First-principles data

Formula  Space group  System  Functional  Remark  Result  lab value
monoclinic KFePuSe3  P2_1/m  -  r²SCAN+rVV10  -  volume 28.4 Å³ per atom  -
monoclinic Sc8Ni2Ag  C2/m  -  DFT-r2SCAN  -  plasma frequency 1.75 eV; rms Fermi velocity 1.80 ×10⁵ m/s; resistivity times mean free path 32.0 ×10⁻¹⁶ Ω m²; lowest plasma frequency 0.90 eV; highest plasma frequency 2.54 eV; resistivity times mean free path along best axis 16.7 ×10⁻¹⁶ Ω m²  -
cubic sodium chloride (100)/X1-La2SiO5(10-1) stack  -  -  r²SCAN+rVV10  -  work of separation 0.409 J/m²; shortest distance across 2.29 Å; interface dipole -0.0811 eV  -
orthorhombic ZnSiN2  Pna2_1  -  Boltzmann equation in r²SCAN  -  share of the lattice thermal conductivity that is tunnelling between modes at 300 K by the Boltzmann equation in r2SCAN 0.41 %; ratio of the best direction's lattice thermal conductivity to the worst's at 300 K by the Boltzmann equation in r2SCAN 1.19; lattice thermal conductivity in r2SCAN at 300 K in the worst direction 50.73 W/(m K); mean width of the phonons, as a share of their frequency, at 300 K by the Boltzmann equation in r2SCAN 0.75 %; mean lattice thermal conductivity at 300 K by the Boltzmann equation in r2SCAN 54.38 W/(m K)  -
a-Si–Ba–Mg–O–N (25.6 at.% Si, 12.1 at.% Ba, 5.6 at.% Mg, 32.3 at.% O and 24.4 at.% N)  -  -  r²SCAN+rVV10  a learned potential made the glass; this method failed its lab check; its conductivities tend to be low  Allen-Feldman thermal conductivity (100 K) 0.324 W/(m K); Allen-Feldman thermal conductivity (150 K) 0.452 W/(m K); Allen-Feldman thermal conductivity (200 K) 0.543 W/(m K); Allen-Feldman thermal conductivity (250 K) 0.609 W/(m K); Allen-Feldman thermal conductivity (400 K) 0.723 W/(m K); Allen-Feldman thermal conductivity (500 K) 0.762 W/(m K)  -
orthorhombic Ba3Sr4O7  Immm  -3.6% axial strain in the [001] direction  DFT-r2SCAN  -  energy relative to the unstrained cell 9.346 meV/atom; uniaxial stress, positive in tension -4.412 GPa  -
rhombohedral B3AlNSb3  R3m  -  DFT-PBEsol  -  formation energy 0.65 eV per atom  -
tetragonal ZnAl2Se4  P-42m  +0.75% axial strain in the [110] direction  HISS  -  theoretical band gap 3.55 eV  unstrained ZnAl2Se4 (I-4): band gap = 3.52 eV (13 K, optical energy gap)
orthorhombic ThPu2N4  Cmcm  -  DFT-r2SCAN  -  site moments (Pu) 3.58 μB  -
tetragonal Ga3AlP4  I-42m  -  DFT-r2SCAN  -  electronic permittivity 8.82; ionic permittivity 2.08; refractive index 2.97; birefringence 0.000; reflectance below the gap 0.246; electronic polarisability 28.1 Å³ per formula unit  -
orthorhombic Tm2AlSi2  Immm  -  DFT-r2SCAN  -  superconducting gap without 4f moments 0.14 meV; gap spread without 4f moments 56 %; London penetration depth without 4f moments 55 nm; coherence length without 4f moments 540 nm; Sommerfeld coefficient with phonon enhancement 8.8 mJ/(K² mol of formula units); states of both spins at Fermi level 0.51 per eV per atom  -
MgY4In3  -  thin film exposing the (100) face, approx. thickness: 10 Å, orientation: {110} (parent cubic basis)  DFT-r2SCAN  -  density of states within about 0.2 eV of the Fermi level 0.735 states/eV per atom  -
monoclinic ZrO2  -  aluminum incorporated on the zirconium sublattice complexed with scandium incorporated on the zirconium sublattice (AlZr–ScZr)  DFT-r2SCAN  the host may rearrange around Al_Zr–Sc_Zr(0)  transition level above valence band (0/-2) 0.54 eV  -
tetragonal Cu2AlBSe4  I-4  at 600 kelvin  DFT-r2SCAN  -  cubic forces at classical thermal displacements percent of harmonic 25; four phonon percent of heat carrying phonons scattering 16; tunnelling percent of conductivity 8  -
orthorhombic HgO  -  -  r²SCAN and r²SCAN+rVV10  -  electronic permittivity 5.73; ionic permittivity 5.04; refractive index 2.39; birefringence 0.432; reflectance below the gap 0.169; electronic polarisability 4.68 Å³ per formula unit  refractive index = 2.5 (293 K), size of the birefringence = 0.28 (montroydite, at 671 nm, greatest minus least index, Li light)
monoclinic K3Sr2OsO6  C2/m  -  DFT-r2SCAN  -  energy above hull 11 meV/atom; cohesive energy 4.62 eV/atom; density 4.97 g/cm³; formation energy with spin-orbit coupling -2.012 eV/atom  -
Ba4AgAuO6  Cmcm  at 300 K  DFT-r2SCAN  -  lattice thermal conductivity within one 100 nm grain (a) 2.2 W/(m K); lattice thermal conductivity within one 100 nm grain (b) 1.9 W/(m K); lattice thermal conductivity within one 100 nm grain (c) 1.7 W/(m K)  -
orthorhombic FeCo2  Cmcm  -  DFT-r2SCAN  -  magnetisation 2.30 T; spin polarisation at Fermi level -60 %  -
Li5Ni3Mn2O10  P-1  -  r²SCAN+U shifted to the HSE06 gap  -  onset of direct absorption at 10 per μm 1.70 eV; efficiency of an ideal solar cell 0.5 μm thick by direct absorption 28.9 %  -
monoclinic BaGeTe3  C2/m  -  r²SCAN+rVV10 shifted to the HSE06 gap  -  theoretical onset above band gap 0.31 eV; onset of direct absorption at 10 per μm 1.63 eV; direct absorption at 589 nm 22 per μm; efficiency of an ideal solar cell 0.5 μm thick by direct absorption 26.0 %  -
MoTlOF2  P4/mmm  -  vdW-DF-cx  doubtful  volume 14.5 Å³ per atom  -
monoclinic CoV(PO4)2  P2_1/m  -  DFT-HSE06  -  theoretical band gap 2.14 eV  -
trigonal BiCoGaO6  P321  -  r²SCAN+U+rVV10  -  formation energy -1.28 eV per atom  -
tetragonal Pd3Ag  I4/mmm  -  DFT-r2SCAN  -  nearest neighbours (Pd–Ag) 2.78 Å; nearest neighbours (Pd–Pd) 2.78 Å  -
triclinic C12H8BrClN2O4  P-1  -  r²SCAN+rVV10  -  field gradient Vzz (Br) 74.2 ×10²¹ V/m²; field gradient's asymmetry (Br) 0.14; quadrupole coupling size (Br) 554 MHz; highest NQR line (Br) 278 MHz; field gradient Vzz (Cl) 36.9 ×10²¹ V/m²; field gradient's asymmetry (Cl) 0.20  -
amorphous Ge15Se67Te18  -  -  r²SCAN+rVV10  a learned potential made the glass  harmonic heat capacity (100 K) 0.207 J/(g K); harmonic heat capacity (150 K) 0.243 J/(g K); harmonic heat capacity (200 K) 0.260 J/(g K); harmonic heat capacity (250 K) 0.269 J/(g K); harmonic heat capacity (300 K) 0.274 J/(g K); harmonic heat capacity (400 K) 0.280 J/(g K)  -
orthorhombic SnBrCl  Pnma  -  r²SCAN+rVV10  -  energy above hull 0.0 meV/atom; cohesive energy 3.12 eV/atom; density 4.56 g/cm³; formation energy with spin-orbit coupling -1.027 eV/atom  -
cubic YbB6  Pm-3m  -  DFT-r2SCAN  -  states at the Fermi level 0.25 per eV per atom  -
Ta4AlP  P4/mcc  -  DFT-r2SCAN  -  mean Bader charge (Ta) 0.50 e; mean Bader charge (Al) -0.35 e; mean Bader charge (P) -1.64 e  -
monoclinic MgIn2Te2Se2  C2  -  DFT-HSE06  -  theoretical band gap 1.89 eV  -
BaZrO3  I4/mcm  (001) surface, ending in ZrO2 over BaO, from the bulk band edges  DFT-HSE06  -  surface ionization energy 6.30 eV  -
hexagonal RbCr3S3  P6_3/m  at 600 kelvin  DFT-r2SCAN  -  lattice thermal conductivity 1.4 W/(m K); isotopically pure lattice thermal conductivity 1.5 W/(m K); lattice thermal conductivity in 100 nm grains 1.3 W/(m K); lattice thermal diffusivity 0.78 mm²/s; isochoric heat capacity 1.84 MJ/(m³ K); heat capacity weighted anharmonic linewidth percent of frequency 3.3  -